Ba3 O5 Ru1 [Immm] by PBEsol -> atomic volume 16.2 Å³ per atom
AgScSe2 [P-3m1] by HSE06 -> atomic volume 21.9 Å³ per atom
Cl4 Li1 Ni1 [P$\bar{1}$] by r2SCAN+U+rVV10 -> atomic volume 19.7 Å³ per atom
F5 K1 W1 [C2/c] by r2SCAN+U -> atomic volume 18.9 Å³ per atom
ordered Zr$_{0.5}$Ti$_{0.5}$GeO$_{4}$ [Immm], under 5 GPa pressure by r2SCAN -> atomic volume 10.3 Å³ per atom
Ag1 Ca1 Ni1 Si2 [F222] by AM05 -> atomic volume 16.7 Å³ per atom
Ca1 Ga1 Si1 [I4$_{1}$md] by r2SCAN -> atomic volume 21.1 Å³ per atom
cubic RuO$_{4}$ by r2SCAN+rVV10 -> atomic volume 14.3 Å³ per atom
Au2 La5 Pt1 [Pbam] by r2SCAN -> atomic volume 29.8 Å³ per atom
InGa2Sb3 [Cmc21] by PET-MAD-S 1.6 (machine-learned potential) -> atomic volume 30.9 Å³ per atom
ordered Sn$_{0.5}$Ge$_{0.5}$Se$_{2}$ [C2/m] by rVV10 -> atomic volume 25.2 Å³ per atom
Fe1 Pd5 [R32] by r2SCAN -> atomic volume 14.6 Å³ per atom
Mo1 Nb2 Si2 Ti3 [C2] by PBEsol -> atomic volume 15.2 Å³ per atom
ScHfCoRh [F-43m] by r2SCAN -> atomic volume 16.4 Å³ per atom
Ca1 Ga2 Li2 Sc1 [P$\bar{3}$m1], biaxially strained by +3% in the (0001) plane by PET-OMat-S (machine-learned potential) -> atomic volume 22.0 Å³ per atom
Ag2 As1 Cr2 S6 [C2/m] by r2SCAN -> atomic volume 20.5 Å³ per atom
Ga4 Ir2 La1 Ru1 [R$\bar{3}$m] by r2SCAN -> atomic volume 17.3 Å³ per atom
MgPt6Al [P4/mmm] by OFR2 -> atomic volume 14.8 Å³ per atom
Ba2 S2 Te2 Zr1 [I4/mmm] by r2SCAN -> atomic volume 31.9 Å³ per atom
rocksalt BaS [Fm$\bar{3}$m] by r2SCANh -> atomic volume 33.2 Å³ per atom [experimental value: volume 32.58 Å³/atom (diffraction)]
As4 B1 Ga3 [R3m] by r2SCAN+D4 -> atomic volume 20.2 Å³ per atom
As3 Cr2 Y1 [I4/mmm] by r2SCAN+rVV10 -> atomic volume 24.3 Å³ per atom
C$_{4}$H$_{8}$N$_{2}$OS [P2$_{1}$/c] by r2SCAN+rVV10 -> atomic volume 9.5 Å³ per atom [experimental value: volume 10.29 Å³/atom (298 K, diffraction)]
BaTi4O6 [Pmm2] by r2SCAN+U -> atomic volume 12.2 Å³ per atom
YPt2CuAl [I-4m2] by r2SCAN -> atomic volume 17.7 Å³ per atom
Cr1 Cu1 Mn2 [Fm$\bar{3}$m] by PBEsol (remark: doubtful) -> atomic volume 11.4 Å³ per atom
Fe2 Ge2 Mn1 [Pmma] by r2SCAN -> atomic volume 14.1 Å³ per atom
ordered Ga$_{0.8}$Al$_{0.2}$P$_{0.8}$Sb$_{0.2}$ [Imm2], biaxially strained by -1% in the (001) plane by LDA -> atomic volume 21.0 Å³ per atom
SbAs3Se6 [P21/m] by rev-vdW-DF2 -> atomic volume 25.3 Å³ per atom
Ag3 Al2 Sr1 [P6/mmm], under uniaxial strain of +1.5% in the [0001] direction by PBEsol -> atomic volume 20.2 Å³ per atom
F12 Fe4 Zn1 [C2/m] by r2SCAN+U -> atomic volume 13.2 Å³ per atom
As3 Ge3 In1 Se1 [F222] by HSE06 -> atomic volume 25.7 Å³ per atom